DFT results

## CsCaSb (P4/nmm)
HSE results
theoretical bandgap: 2.35 eV

## K4Pa3TaN8 (R-3m)
HSE results
theoretical bandgap: 2.72 eV

## NiPdCuSn (I-4m2)
r²SCAN results
theoretical bandgap: 0.00 eV

## γ-magnesium hydride, under uniaxial strain of -0.8% in the [010] direction
PBE0 results
theoretical bandgap: 5.43 eV

## ZnPtF6 (R-3), same cell size and shape as NiPtF6
vdW-DF-C09 results
theoretical bandgap: 2.23 eV

## germanium monoselenide (GeSe) (I4/m)
HSE results
theoretical bandgap: 1.54 eV
experiment: GeSe (Pnma): band gap 1.08 eV (powder, optical reflectance)

## Ba2MnNbO6 (Fm-3m), NM calculation
AM05+SOC results
theoretical bandgap: 0.00 eV

## calcium magnesium nitride (CaMg2N2) (P-3m1)
HSE results
theoretical bandgap: 3.25 eV
experiment: band gap 3.2 eV (trigonal P-3m1, powder, 300 K, diffuse reflectance)

## BaAlGeN3 (Pmc2_1)
HSE results
theoretical bandgap: 3.45 eV

## Ta4Cr (I4/m)
r²SCAN results
theoretical bandgap: 0.00 eV

## Pb5SSe4 (C2/m)
HSE results
theoretical bandgap: 0.81 eV

## KPd4F12 (R-3)
HSE results
theoretical bandgap: 1.71 eV

## Sr3Cu2Sc2O5S2 (I4/mmm), single point on the r2SCAN geometry
an optimally tuned hybrid with spin-orbit coupling results
theoretical bandgap: 3.62 eV
experiment: band gap 3.3 eV (polycrystal, 295 K, diffuse reflectance)

## ScMn2Co9 (R-3m)
r²SCAN results
theoretical bandgap: 0.00 eV

## tungsten telluride (WTe2) (P6_3mc)
HSE results
theoretical bandgap: 0.00 eV
experiment: WTe2 (1T', 6-layer polytype): band gap 0.06 eV (quantum spin Hall monolayer on bilayer graphene/6H-SiC, ARPES)

## Sn2Ge3S2Se3 (R3m)
HSE results
theoretical bandgap: 0.26 eV

## Ca2MnO3Br (P4/nmm)
PBEsol+DMFT results
remark: not the ground state
theoretical bandgap: 1.25 eV

## Dy4Bi2S9 (Pnma)
HSE results
remark: 4f levels left out
theoretical bandgap: 1.69 eV

## CuFe(PO4)2 (R3)
HSE results
theoretical bandgap: 0.98 eV

## SrAl2As2 (R-3m)
r²SCAN+rVV10 results
theoretical bandgap: 0.34 eV

## Mg2Pt3Ga2 (R-3m)
r²SCAN results
theoretical bandgap: 0.00 eV

## NaBiWMoO8 (I-4)
HSE results
theoretical bandgap: 4.02 eV
experiment: NaBiWMoO8 (alloy, I41/a): band gap 3.24 eV (optical absorption)

## Sc8Te3S5Se2 (P1)
GGA-PBEsol results
theoretical bandgap: 0.00 eV

## Mg4CuAu3 (R-3m)
r²SCAN results
theoretical bandgap: 0.00 eV

## BaLa2SnO6 (R3), under uniaxial strain of +3% in the [0001] direction
HSE results
theoretical bandgap: 4.72 eV

## Au3In (P4/mmm)
DFT-LDA results
theoretical bandgap: 0.00 eV

## AlCu, (010) film, about 8 Å thick (on the ordered crystal's own axes)
GGA-PBEsol results
theoretical bandgap: 0.00 eV

## Cs2ZrSe3 (Cmcm)
r²SCAN+rVV10 results
theoretical bandgap: 1.67 eV

## La2PdNiCu (001) surface (P2_1/m), 14.0 Å thin film
HSE results
theoretical bandgap: 0.00 eV

## Zr3AsSe3 (I4_132)
HSE results
theoretical bandgap: 0.12 eV

## Y4GeSiC (Cmcm)
HSE results
theoretical bandgap: 0.00 eV

## Y2ScAg (110) surface (P4/mmm), 7.4 Å thin film
HSE results
theoretical bandgap: 0.00 eV